First-principles data

## tin thiohypodiphosphate in No. 12
r²SCAN results
r2SCAN Eg w/o SOC: 1.25 eV

## C₁₄H₈S₂ in No. 14
r²SCAN results
r2SCAN Eg w/o SOC: 2.79 eV
experimental value: optical gap = 3.25 eV (powder, absorption edge in diffuse reflectance)

## Ga₂Ir₄SrGe₄ in No. 121
r²SCAN results
r2SCAN Eg w/o SOC: 0.14 eV

## PbTe5O11 in C2/c
r²SCAN results
r2SCAN Eg w/o SOC: 3.61 eV